Calculated properties

[DFT (r2SCAN)] MgAl3 [Fmmm, no. 69]: lattice constant a = 5.770 Å, lattice constant b = 5.772 Å, lattice constant c = 8.328 Å, density = 2.521 g/cm³, mean distance to the nearest neighbour = 2.885 Å, mean distance from Al to its 12 nearest neighbours = 2.905 Å
[DFT-PBEsol] GaAl5N6 [Amm2, no. 38]: lattice constant a = 4.225 Å, lattice constant b = 3.306 Å, lattice constant c = 17.18 Å
[DFT (r2SCAN)] NbPt [P2/m, no. 10]: lattice constant a = 5.005 Å, lattice constant b = 2.796 Å, lattice constant c = 7.098 Å, density = 14.77 g/cm³, mean distance to the nearest neighbour = 2.796 Å, β of the conventional cell = 102.0 °
[DFT (r2SCAN)] ZrNbN [P4/nmm, no. 129]: lattice constant a = 3.326 Å, lattice constant c = 7.842 Å, density = 7.586 g/cm³, mean distance to the nearest neighbour = 2.179 Å, shortest distance between two atoms = 2.160 Å
[r2SCAN+D3(BJ)] SiTe2 [Ibam], +0.75% biaxial strain in the (001) plane: lattice constant a = 6.825 Å, lattice constant b = 9.626 Å, lattice constant c = 6.434 Å, density = 4.452 g/cm³, mean distance to the nearest neighbour = 2.522 Å, shortest distance from Si to its first shell of neighbours = 2.522 Å; vs observed: unstrained SiTe2 (phase not stated): density 4.39 g/cm³
[DFT (r2SCAN)] In2AlAsSb2 [P3m1]: lattice constant a = 4.437 Å, lattice constant c = 21.78 Å, density = 5.142 g/cm³, mean distance to the nearest neighbour = 2.668 Å, shortest distance from In to its first shell of neighbours = 2.650 Å, longest distance from In to its first shell of neighbours = 2.836 Å
[DFT (r2SCAN)] Hf2N2S [I4/mmm, no. 139]: lattice constant a = 3.976 Å, lattice constant c = 12.64 Å, density = 6.928 g/cm³, mean distance to the nearest neighbour = 2.184 Å, mean distance from S to its 2 nearest neighbours = 2.385 Å
[r2SCANh] perovskite RbMnF3: lattice constant a = 4.221 Å; vs observed: a = 4.25 Å
[DFT (r2SCAN)] Ta2Se3 [P2_1/m, no. 11], (100)-plane biaxial strain: +2.4%: lattice constant a = 6.590 Å, lattice constant b = 3.508 Å, lattice constant c = 9.494 Å, density = 9.424 g/cm³, mean distance to the nearest neighbour = 2.580 Å, shortest distance from Ta to its first shell of neighbours = 2.515 Å; vs observed: Ta2Se3 (P21/m): a = 6.495, b = 3.408, c = 9.206 Å (cell quoted from ICSD 42982, on the paper's own axes); unstrained Ta2Se3 (Mo2S3 type, P21/m): density 10.04 g/cm³ (X-ray density, X-ray diffraction)
[DFT (r2SCAN)] NH4At [Imm2, no. 44], (001)-plane biaxial strain: -2%: lattice constant a = 5.282 Å, lattice constant b = 7.278 Å, density = 3.739 g/cm³, mean distance to the nearest neighbour = 1.298 Å, shortest distance from At to its first shell of neighbours = 2.654 Å, longest distance from At to its first shell of neighbours = 2.835 Å
[BLYP] antifluorite K2Se: lattice constant a = 7.858 Å; vs observed: a = 7.68 Å (fluorite, X-ray diffraction)
[DFT (r2SCAN)] Ca2LaTaO6 [Pc]: lattice constant a = 5.661 Å, lattice constant b = 5.901 Å, lattice constant c = 9.926 Å
[hybrid DFT (HSE06)] Ca2HfO4 [I4/mmm, no. 139], under an applied pressure of 15 GPa: lattice constant a = 3.927 Å, lattice constant c = 11.70 Å, density = 5.938 g/cm³, mean distance to the nearest neighbour = 2.024 Å, mean distance from the Ca site to its first shell of neighbours = 2.112 Å
[DFT-PBEsol] ReAuGa2 [Pmma]: lattice constant a = 6.756 Å, lattice constant b = 2.765 Å, lattice constant c = 6.772 Å, density = 13.72 g/cm³, mean distance to the nearest neighbour = 2.587 Å, mean distance from Re to its 12 nearest neighbours = 2.733 Å
[DFT (r2SCAN)] MnCoSb [Fm-3m, no. 225], substitutional Ga impurity at the Sb site (site 1 of 2), 1-in-8 replacement: lattice constant a = 11.59 Å, mean distance from the doped site to its 10 nearest neighbours = 2.718 Å, change in volume per atom = -2.093 %
[DFT (r2SCAN)] RuWO5 [Pmma], N substituting for O (next to 2 Ru), 1 in 20: lattice constant a = 6.909 Å, lattice constant b = 3.729 Å, lattice constant c = 6.199 Å, mean distance from the doped site to its 2 nearest neighbours = 1.794 Å, change in volume per atom = 0.333 %
[DFT (r2SCAN)] InBP2 [P3m1, no. 156], substitutional Ga impurity at the In site (site 1 of 2), 1-in-8 replacement: lattice constant a = 3.625 Å, lattice constant c = 12.54 Å, mean distance from the doped site to its 4 nearest neighbours = 2.283 Å, change in volume per atom = -1.869 %
[hybrid DFT (HSE06)] In4Ga2P3As3 [P3m1], at 1 GPa: lattice constant a = 4.122 Å, lattice constant c = 20.28 Å, density = 5.098 g/cm³, mean distance to the nearest neighbour = 2.479 Å, shortest distance from In to its first shell of neighbours = 2.531 Å, longest distance from In to its first shell of neighbours = 2.626 Å
[DFT-PBEsol] TmNi2B2C [I4/mmm, no. 139]: lattice constant a = 3.453 Å, lattice constant c = 10.412 Å; vs observed: a = 3.494, c = 10.613 Å (diffraction)
[DFT (r2SCAN)] Zr6GaBi [Pm-3, no. 200], substitutional Ge impurity at the Ga site, 1-in-4 replacement: lattice constant a = 5.596 Å, mean distance from the doped site to its 12 nearest neighbours = 3.087 Å, change in volume per atom = -0.212 %
[DFT (r2SCAN)] Ir2Pd2CoNi3Si4 [Fmm2], C2 order: lattice constant a = 7.021 Å, lattice constant b = 6.972 Å, lattice constant c = 12.09 Å, density = 10.60 g/cm³, mean distance to the nearest neighbour = 2.303 Å
[rev-vdW-DF2] InC4O2F2 [P-1, no. 2]: lattice constant a = 3.465 Å, lattice constant b = 6.963 Å, lattice constant c = 10.23 Å, density = 3.302 g/cm³, mean distance to the nearest neighbour = 1.470 Å
[r2SCANh] ZrPt [Cmcm]: lattice constant a = 3.404 Å, lattice constant b = 10.411 Å, lattice constant c = 4.293 Å
[DFT (r2SCAN)] FeAl2B2 [P4/mbm]: lattice constant a = 5.497 Å, lattice constant c = 3.143 Å, density = 4.596 g/cm³, mean distance to the nearest neighbour = 2.022 Å
[DFT (r2SCAN)] In5GaSb5As [P3m1, no. 156], (0001)-plane biaxial strain: -0.75%: lattice constant a = 4.504 Å, lattice constant c = 22.34 Å, density = 5.616 g/cm³, mean distance to the nearest neighbour = 2.735 Å, shortest distance from As to its first shell of neighbours = 2.645 Å, longest distance from As to its first shell of neighbours = 2.718 Å
[DFT (r2SCAN)] Ba3SiO5 [I4/mcm, no. 140], substitutional Sr impurity at the Ba site (8-fold site), 1-in-12 replacement: lattice constant a = 7.267 Å, lattice constant c = 11.23 Å, mean distance from the doped site to its 8 nearest neighbours = 2.729 Å, change in volume per atom = -1.256 %
[DFT-PBEsol] CrFe5Cu2 [I4/mmm, no. 139] (remark: doubtful): lattice constant a = 3.497 Å, lattice constant c = 14.19 Å, density = 8.771 g/cm³, mean distance to the nearest neighbour = 2.447 Å
[DFT (r2SCAN)] FeSi [Pm-3m], Ti substituting for Si, 1 in 16: lattice constant a = 2.738 Å, mean distance from the doped site to its 8 nearest neighbours = 2.417 Å, change in volume per atom = 1.162 %
[DFT (r2SCAN)] In3PAsSb [Pm, no. 6], (001)-plane biaxial strain: +1%: lattice constant a = 7.671 Å, lattice constant b = 4.415 Å, lattice constant c = 10.66 Å, density = 5.263 g/cm³, mean distance to the nearest neighbour = 2.640 Å, shortest distance from As to its first shell of neighbours = 2.619 Å
[DFT (r2SCAN)] Ca3LaRh4Sn8 [Cm, no. 8]: lattice constant a = 8.773 Å, lattice constant b = 14.96 Å, lattice constant c = 5.934 Å, density = 7.434 g/cm³, mean distance to the nearest neighbour = 2.810 Å, β of the conventional cell = 111.7 °
[DFT (r2SCAN)] Ni2Cu4Al9 [P-3m1, no. 164], under an applied pressure of 15 GPa: lattice constant a = 3.952 Å, lattice constant c = 14.25 Å, density = 5.293 g/cm³, mean distance to the nearest neighbour = 2.349 Å, shortest distance from Ni to its first shell of neighbours = 2.333 Å, longest distance from Ni to its first shell of neighbours = 2.671 Å
[r2SCAN+rVV10] W3ReSe8 [Imm2], S substituting for Se (site 4 of 4), 1 in 16: lattice constant a = 3.282 Å, lattice constant b = 26.30 Å, lattice constant c = 5.696 Å, mean distance from the doped site to its 3 nearest neighbours = 2.388 Å, change in volume per atom = -0.565 %